Within DFT-r2SCAN, CaScGa2Al2 (P-3m1) is found to have an energy above the ground-state hull of 90 meV atom⁻¹, a cohesive energy Ec of 3.64 eV per atom, an electronic DOS g(EF) of 0.49 per eV per atom, an unenhanced Sommerfeld coefficient γ of 7.02 mJ/(mol K²) and a mass per unit volume of 3.84 g/cm³. WMo2 intermetallic (P-3m1, No. 164) was studied in DFT-r2SCAN, where its energy above the ground-state hull equals 5 meV atom⁻¹, its cohesive energy Ec equals 6.41 eV per atom, its electronic DOS g(EF) equals 0.49 per eV per atom, its unenhanced Sommerfeld coefficient γ equals 3.42 mJ/(mol K²), its mass per unit volume equals 13.22 g/cm³ and its ΔHf (incl. SOC) equals 0.008 eV per atom. lanthanum magnesium nickel silicide (LaMgNiSi2) (I-4m2, No. 119) was studied in DFT-r2SCAN, where its energy above the ground-state hull equals 78 meV atom⁻¹, its cohesive energy Ec equals 4.52 eV per atom, its electronic DOS g(EF) equals 0.30 per eV per atom, its unenhanced Sommerfeld coefficient γ equals 3.50 mJ/(mol K²) and its mass per unit volume equals 5.02 g/cm³. Within DFT-r2SCAN, Ta2Mn intermetallic (I4/mmm, No. 139) is found to have an energy above the ground-state hull of 18 meV atom⁻¹, a cohesive energy Ec of 6.45 eV per atom, an electronic DOS g(EF) of 0.35 per eV per atom, an unenhanced Sommerfeld coefficient γ of 2.49 mJ/(mol K²), a mass per unit volume of 14.89 g/cm³ and a ΔHf (incl. SOC) of -0.086 eV per atom. Within DFT-r2SCAN, Ba5Ag2Au intermetallic (C2/c, No. 15) is found to have an energy above the ground-state hull of 31 meV atom⁻¹, a cohesive energy Ec of 2.74 eV per atom, an electronic DOS g(EF) of 0.87 per eV per atom, an unenhanced Sommerfeld coefficient γ of 16.40 mJ/(mol K²), a mass per unit volume of 5.19 g/cm³ and a ΔHf (incl. SOC) of -0.319 eV per atom. Experimentally, NaSi6 (Cmcm) has a density of 2.395 g/cm³. Within DFT-r2SCAN, sodium silicide (NaSi6) (Cmcm, No. 63) is found to have an energy above the ground-state hull of 63 meV atom⁻¹, a cohesive energy Ec of 4.11 eV per atom, an electronic DOS g(EF) of 0.26 per eV per atom, an unenhanced Sommerfeld coefficient γ of 4.27 mJ/(mol K²) and a mass per unit volume of 2.39 g/cm³. CuInSn (F-43m) was studied in DFT-r2SCAN, where its energy above the ground-state hull equals 26 meV atom⁻¹, its cohesive energy Ec equals 3.20 eV per atom, its electronic DOS g(EF) equals 0.34 per eV per atom, its unenhanced Sommerfeld coefficient γ equals 2.40 mJ/(mol K²), its mass per unit volume equals 7.71 g/cm³ and its ΔHf (incl. SOC) equals -0.015 eV per atom. YPdIn2 intermetallic (Cmcm, No. 63) was studied in DFT-r2SCAN, where its energy above the ground-state hull equals 8 meV atom⁻¹, its cohesive energy Ec equals 4.02 eV per atom, its electronic DOS g(EF) equals 0.40 per eV per atom, its unenhanced Sommerfeld coefficient γ equals 3.72 mJ/(mol K²) and its mass per unit volume equals 8.02 g/cm³. Within DFT-r2SCAN, Zr2CoZn3 (R-3m) is found to have an energy above the ground-state hull of 48 meV atom⁻¹, a cohesive energy Ec of 3.72 eV per atom, an electronic DOS g(EF) of 0.44 per eV per atom, an unenhanced Sommerfeld coefficient γ of 6.24 mJ/(mol K²) and a mass per unit volume of 7.58 g/cm³. Within DFT-r2SCAN, Ag5Au7 (C2/m) is found to have an energy above the ground-state hull of 6 meV atom⁻¹, a cohesive energy Ec of 3.26 eV per atom, an electronic DOS g(EF) of 0.26 per eV per atom, an unenhanced Sommerfeld coefficient γ of 7.2 mJ/(mol K²), a mass per unit volume of 15.25 g/cm³ and a ΔHf (incl. SOC) of -0.063 eV per atom. VIrGa intermetallic (P-62m, No. 189) was studied in DFT-r2SCAN, where its energy above the ground-state hull equals 2 meV atom⁻¹, its cohesive energy Ec equals 5.42 eV per atom, its electronic DOS g(EF) equals 0.32 per eV per atom, its unenhanced Sommerfeld coefficient γ equals 2.22 mJ/(mol K²), its mass per unit volume equals 12.31 g/cm³ and its ΔHf (incl. SOC) equals -0.533 eV per atom. Hf6CoAs2 (P-62m) was studied in DFT-r2SCAN, where its energy above the ground-state hull equals 3 meV atom⁻¹, its cohesive energy Ec equals 6.11 eV per atom, its electronic DOS g(EF) equals 0.53 per eV per atom, its unenhanced Sommerfeld coefficient γ equals 11.34 mJ/(mol K²), its mass per unit volume equals 12.69 g/cm³ and its ΔHf (incl. SOC) equals -0.713 eV per atom. SrLaGa2 (P21/m) was studied in DFT-r2SCAN, where its energy above the ground-state hull equals 20 meV atom⁻¹, its cohesive energy Ec equals 3.45 eV per atom, its electronic DOS g(EF) equals 0.48 per eV per atom, its unenhanced Sommerfeld coefficient γ equals 4.56 mJ/(mol K²) and its mass per unit volume equals 5.13 g/cm³. Within DFT-r2SCAN, RuPd3Pt4 intermetallic (I4/mmm, No. 139) is found to have an energy above the ground-state hull of 35 meV atom⁻¹, a cohesive energy Ec of 5.17 eV per atom, an electronic DOS g(EF) of 1.34 per eV per atom, an unenhanced Sommerfeld coefficient γ of 25.36 mJ/(mol K²), a mass per unit volume of 16.61 g/cm³ and a ΔHf (incl. SOC) of -0.007 eV per atom. Within DFT-r2SCAN, Hf2Ni3Al9 intermetallic (C2/c, No. 15) is found to have an energy above the ground-state hull of 68 meV atom⁻¹, a cohesive energy Ec of 4.72 eV per atom, an electronic DOS g(EF) of 0.36 per eV per atom, an unenhanced Sommerfeld coefficient γ of 11.8 mJ/(mol K²), a mass per unit volume of 6.25 g/cm³ and a ΔHf (incl. SOC) of -0.500 eV per atom. Measurements on BaZnBi2 (I4/mmm) find a Sommerfeld coefficient of 0.48 mJ/(mol K²) (at a low temperature, from the heat capacity, on a single crystal) and a density of 7.98 g/cm³ (SrZnBi2 type, single crystal, X-ray density, X-ray diffraction). Within r2SCAN+rVV10, BaZnBi2 intermetallic (I4/mmm, No. 139) is found to have an energy above the ground-state hull of 1 meV atom⁻¹, a cohesive energy Ec of 2.87 eV per atom, an electronic DOS g(EF) of 0.14 per eV per atom, an unenhanced Sommerfeld coefficient γ of 1.32 mJ/(mol K²), a mass per unit volume of 8.16 g/cm³ and a ΔHf (incl. SOC) of -0.618 eV per atom. Within DFT-r2SCAN, MgRuAl4 intermetallic (Pmma, No. 51) is found to have an energy above the ground-state hull of 56 meV atom⁻¹, a cohesive energy Ec of 4.08 eV per atom, an electronic DOS g(EF) of 0.26 per eV per atom, an unenhanced Sommerfeld coefficient γ of 3.60 mJ/(mol K²) and a mass per unit volume of 3.96 g/cm³. Within DFT-r2SCAN, Mg2Pd9Pt intermetallic (P4/mmm, No. 123) is found to have an energy above the ground-state hull of 26 meV atom⁻¹, a cohesive energy Ec of 4.16 eV per atom, an electronic DOS g(EF) of 1.21 per eV per atom, an unenhanced Sommerfeld coefficient γ of 34.3 mJ/(mol K²), a mass per unit volume of 11.03 g/cm³ and a ΔHf (incl. SOC) of -0.325 eV per atom. Within DFT-r2SCAN, Ba2AgIn2 intermetallic (C2/m, No. 12) is found to have an energy above the ground-state hull of 49 meV atom⁻¹, a cohesive energy Ec of 2.81 eV per atom, an electronic DOS g(EF) of 0.55 per eV per atom, an unenhanced Sommerfeld coefficient γ of 6.50 mJ/(mol K²) and a mass per unit volume of 6.20 g/cm³. MgAg5Au5 (P-1) was studied in DFT-r2SCAN, where its energy above the ground-state hull equals 99 meV atom⁻¹, its cohesive energy Ec equals 3.10 eV per atom, its electronic DOS g(EF) equals 0.24 per eV per atom, its unenhanced Sommerfeld coefficient γ equals 6.4 mJ/(mol K²), its mass per unit volume equals 12.83 g/cm³ and its ΔHf (incl. SOC) equals -0.090 eV per atom. In the lab, RuSi (cubic) shows a density of 8.246 g/cm³. RuSi (Immm) was studied in DFT-r2SCAN, where its energy above the ground-state hull equals 45 meV atom⁻¹, its cohesive energy Ec equals 6.10 eV per atom, its electronic DOS g(EF) equals 0.38 per eV per atom, its unenhanced Sommerfeld coefficient γ equals 1.78 mJ/(mol K²) and its mass per unit volume equals 8.07 g/cm³. Within DFT-r2SCAN, lutetium titanium germanide (LuTiGe) (P4/nmm, No. 129) is found to have an energy above the ground-state hull of 0.0 meV atom⁻¹, a cohesive energy Ec of 5.08 eV per atom, an electronic DOS g(EF) of 0.40 per eV per atom, an unenhanced Sommerfeld coefficient γ of 2.85 mJ/(mol K²) and a mass per unit volume of 8.22 g/cm³. YSc2Pt (Immm) was studied in DFT-r2SCAN, where its energy above the ground-state hull equals 102 meV atom⁻¹, its cohesive energy Ec equals 5.15 eV per atom, its electronic DOS g(EF) equals 1.07 per eV per atom, its unenhanced Sommerfeld coefficient γ equals 10.04 mJ/(mol K²), its mass per unit volume equals 6.72 g/cm³ and its ΔHf (incl. SOC) equals -0.682 eV per atom. Within r2SCAN+U, manganese indium fluoride (MnIn2F5) (Pbcn, No. 60) is found to have an energy above the ground-state hull of 130 meV atom⁻¹, an electronic DOS g(EF) of 0.21 per eV per atom, an unenhanced Sommerfeld coefficient γ of 3.92 mJ/(mol K²) and a mass per unit volume of 4.62 g/cm³. francium europium fluoride (Fr2EuF4) (I4/mmm, No. 139) was studied in DFT-r2SCAN, where its energy above the ground-state hull equals 2 meV atom⁻¹, its electronic DOS g(EF) equals 0.40 per eV per atom, its unenhanced Sommerfeld coefficient γ equals 6.51 mJ/(mol K²), its mass per unit volume equals 6.41 g/cm³ and its ΔHf (incl. SOC) equals -3.329 eV per atom. Within DFT-r2SCAN, SrNiRhSn2 intermetallic (P4/nmm, No. 129) is found to have an energy above the ground-state hull of 0.0 meV atom⁻¹, a cohesive energy Ec of 4.24 eV per atom, an electronic DOS g(EF) of 0.43 per eV per atom, an unenhanced Sommerfeld coefficient γ of 5.10 mJ/(mol K²), a mass per unit volume of 7.60 g/cm³ and a ΔHf (incl. SOC) of -0.560 eV per atom. Within DFT-r2SCAN, scandium zirconium copper telluride (Sc3Zr3CuTe2) (P-62m, No. 189) is found to have an energy above the ground-state hull of 27 meV atom⁻¹, a cohesive energy Ec of 4.81 eV per atom, an electronic DOS g(EF) of 0.92 per eV per atom, an unenhanced Sommerfeld coefficient γ of 19.44 mJ/(mol K²), a mass per unit volume of 6.10 g/cm³ and a ΔHf (incl. SOC) of -0.625 eV per atom. Within DFT-r2SCAN, MnFe7 intermetallic (I4/mmm, No. 139) is found to have an energy above the ground-state hull of 59 meV atom⁻¹, a cohesive energy Ec of 4.43 eV per atom, an electronic DOS g(EF) of 0.66 per eV per atom, an unenhanced Sommerfeld coefficient γ of 12.40 mJ/(mol K²) and a mass per unit volume of 7.59 g/cm³. Within DFT-r2SCAN, La5Ni2Ga intermetallic (I4/mcm, No. 140) is found to have an energy above the ground-state hull of 19 meV atom⁻¹, a cohesive energy Ec of 4.29 eV per atom, an electronic DOS g(EF) of 0.68 per eV per atom, an unenhanced Sommerfeld coefficient γ of 12.72 mJ/(mol K²) and a mass per unit volume of 6.81 g/cm³. Y2MgCo2 intermetallic (Cmmm, No. 65) was studied in DFT-r2SCAN, where its energy above the ground-state hull equals 4 meV atom⁻¹, its cohesive energy Ec equals 4.00 eV per atom, its electronic DOS g(EF) equals 0.65 per eV per atom, its unenhanced Sommerfeld coefficient γ equals 7.60 mJ/(mol K²) and its mass per unit volume equals 4.89 g/cm³. strontium gallium germanide (Sr2Ga7Ge) (P-4m2, No. 115) was studied in DFT-r2SCAN, where its energy above the ground-state hull equals 25 meV atom⁻¹, its cohesive energy Ec equals 3.18 eV per atom, its electronic DOS g(EF) equals 0.20 per eV per atom, its unenhanced Sommerfeld coefficient γ equals 4.7 mJ/(mol K²) and its mass per unit volume equals 5.76 g/cm³. SrMgIn2Ga2 intermetallic (P-3m1, No. 164) was studied in DFT-r2SCAN, where its energy above the ground-state hull equals 88 meV atom⁻¹, its cohesive energy Ec equals 2.65 eV per atom, its electronic DOS g(EF) equals 0.43 per eV per atom, its unenhanced Sommerfeld coefficient γ equals 6.06 mJ/(mol K²) and its mass per unit volume equals 5.46 g/cm³.